DFT results

Within r²SCAN, BAl3Sb4 [R3m] is found to have a density of states N(E) averaged over approximately E_F ± 0.2 eV of 0.030 states/eV per atom. The (11-20) surface of BaZn2Al [R3m] (8.7 Å slab) was studied in sX-LDA (remark: doubtful), where its density of states N(E) averaged over approximately E_F ± 0.2 eV equals 0.437 states/eV per atom. Within r²SCAN+rVV10, LaCoAs [I4_1md] (constrained to the LaPtAs lattice) is found to have a density of states N(E) averaged over approximately E_F ± 0.2 eV of 0.110 states/eV per atom, a spin polarization around the Fermi energy of 15.66 % and a largest atomic spin magnetic moment of 1.565 Bohr magnetons. Within HSE06, V3Ni [Pm-3n] is found to have a density of states N(E) averaged over approximately E_F ± 0.2 eV of 0.682 states/eV per atom. The (3 1 1) surface of Pt (3.5 Å slab) was studied in HSE06, where its density of states N(E) averaged over approximately E_F ± 0.2 eV equals 1.178 states/eV per atom. Ge5Si4C [Imm2] was studied in PBEsol, where its density of states N(E) averaged over approximately E_F ± 0.2 eV equals 0.127 states/eV per atom. Within vdW-DF-cx, Ba2TiCuN [P4/mmm] is found to have a density of states N(E) averaged over approximately E_F ± 0.2 eV of 0.834 states/eV per atom. Within WC, Co2PtCu [P4mm] is found to have a density of states N(E) averaged over approximately E_F ± 0.2 eV of 0.871 states/eV per atom, a Fermi velocity averaged over the Fermi surface of 3.500 10⁵ m/s, a spin polarization around the Fermi energy of -54.81 % and a largest atomic spin magnetic moment of 1.711 Bohr magnetons. Within HSE06, In4MnPd5 [P4/mmm] (remark: not the ground state) is found to have a density of states N(E) averaged over approximately E_F ± 0.2 eV of 0.310 states/eV per atom, a spin polarization around the Fermi energy of -7.56 % and a largest atomic spin magnetic moment of 4.519 Bohr magnetons. Within r²SCAN, NbCr [Pm-3m] is found to have a density of states N(E) averaged over approximately E_F ± 0.2 eV of 0.842 states/eV per atom and a Fermi velocity averaged over the Fermi surface of 5.585 10⁵ m/s. Within HISS, Rh2CoSb [I4/mmm] is found to have a density of states N(E) averaged over approximately E_F ± 0.2 eV of 0.221 states/eV per atom, a spin polarization around the Fermi energy of 2.03 % and a largest atomic spin magnetic moment of 2.405 Bohr magnetons. In the lab, Rh2CoSb (I4/mmm) shows an ordered moment of 1.95 μB (single crystal, for Co, 25 K, XMCD sum rules). Mn3Pb [Pm-3m] was studied in r²SCAN (remark: not the ground state), where its density of states N(E) averaged over approximately E_F ± 0.2 eV equals 1.143 states/eV per atom, its Fermi velocity averaged over the Fermi surface equals 3.142 10⁵ m/s, its spin polarization around the Fermi energy equals -69.84 % and its largest atomic spin magnetic moment equals 4.080 Bohr magnetons. Within r²SCAN, the (1 0 0) surface of MnAlSi [P4/nmm] (9.5 Å slab) is found to have a density of states N(E) averaged over approximately E_F ± 0.2 eV of 0.477 states/eV per atom, a spin polarization around the Fermi energy of -15.10 % and a largest atomic spin magnetic moment of 3.114 Bohr magnetons. Within HSE06, the (1 0 0) surface of BaRuZnP [P4/nmm] (7.9 Å slab) is found to have a density of states N(E) averaged over approximately E_F ± 0.2 eV of 0.380 states/eV per atom. Ca2FePbO6 [I4/m] (constrained to the Sr2FePbO6 lattice) was studied in LDA+SOC, where its density of states N(E) averaged over approximately E_F ± 0.2 eV equals 0.508 states/eV per atom, its largest atomic spin magnetic moment equals 2.210 Bohr magnetons and its magnitude of the largest atomic orbital magnetic moment equals 0.035 Bohr magnetons.